Calculated properties

formula; symmetry; functional; energy of formation [eV/atom]; observed
terbium trialuminide (TbAl3); R-3m, No. 166; r²SCAN; -0.47; -
α-diplatinum silicide; -; GGA-PBEsol; -0.75; formation enthalpy -190 kJ/mol, or -0.64 eV/atom (298.15 K, calorimetry)
NaAgMnI4; I-4; r²SCAN; -0.83; -
GaAsO3; P-31c, No. 163; r²SCAN+rVV10; -1.70; -